L12 LaSn3 [Pm-3m] | GGA-PBEsol | shear modulus (Hill average): 32.12 GPa | Young's modulus (Hill average): 82.27 GPa | elastic constant C11: 91.72 GPa | elastic constant C12: 47.80 GPa | elastic constant C44: 41.46 GPa | highest zone-centre vibration of the computed cell: 146.5 cm⁻¹; vs experiment: Young's modulus 64 GPa (nanoindentation), C11 70.5 GPa (295 K, inelastic neutron scattering), C12 42 GPa (295 K, inelastic neutron scattering), C44 33.5 GPa (295 K, inelastic neutron scattering)
beta-cobalt metal, (001) face, slab thickness = 15.6 Å | rev-vdW-DF2 | density of states within about 0.2 eV of the Fermi level: 1.185 states/eV per atom | spin polarisation near the Fermi level: -74.60 % | largest spin moment on one atom: 1.789 μB
KAgTe [P4/nmm, no. 129] | r2SCAN+rVV10 | volume: 30 Å³/atom
TaSi [Fm-3m, no. 225] | GGA-PBE | lattice constant a: 5.149 Å | density: 10.17 g/cm³ | mean distance to the nearest neighbour: 2.574 Å | mean distance from Si to its 6 nearest neighbours: 2.574 Å
ordered Ge0.25Si0.75 [P3m1, no. 156] | SCAN | volume: 21 Å³/atom
MgMnTe2 [P-4m2, no. 115] | r2SCAN+rVV10 | calculated band gap: 2.5 eV
dysprosium tribromide (DyBr3) [R-3, no. 148] | GGA-PBE | density: 4.03 g/cm³ | energy above competing phases: -353 meV/atom; vs experiment: density 4.78 g/cm³ (FeCl3 type)
AlB2-type ZrB2 [P6/mmm] | GGA-PBEsol | lowest optical phonon at the zone centre (negative if imaginary): 461.7 cm⁻¹ | resistivity from phonons at 300 K (in the basal plane): 4.494 μΩ cm | resistivity from phonons at 300 K (along c): 5.641 μΩ cm | electron-phonon coupling constant λ: 0.115 | electrons' mean free path at 300 K: 50.84 nm; vs experiment: resistivity 9.2 μΩ cm (AlB2 type, 293 K), resistivity 9.2 μΩ cm (298 K)
Mn2NBr [P4/mmm] | r2SCAN+rVV10 | density: 4.89 g/cm³ | energy above competing phases: 366 meV/atom | cohesive energy: 3.79 eV/atom
zinc-blende ZnSe, at a pressure of 2 GPa | GGA-PBEsol | lattice constant a: 5.577 Å | density: 5.527 g/cm³ | mean distance to the nearest neighbour: 2.415 Å | shortest distance from Zn to its first shell of neighbours: 2.415 Å | longest distance from Zn to its first shell of neighbours: 2.415 Å | change in volume: -2.768 %; vs experiment: ZnSe (F-43m) at ambient pressure: a = 5.668 Å (300 K); ZnSe (cubic, F-43m) at ambient pressure: density 5.26 g/cm³
Tl3InCl4 [Pmm2] | r2SCAN+rVV10 | energy of formation: -1.1 eV/atom
RuMo3N4 [P-6m2, no. 187], cell parameters taken from TaMo3N4 | r²SCAN | density of states within about 0.2 eV of the Fermi level: 0.517 states/eV per atom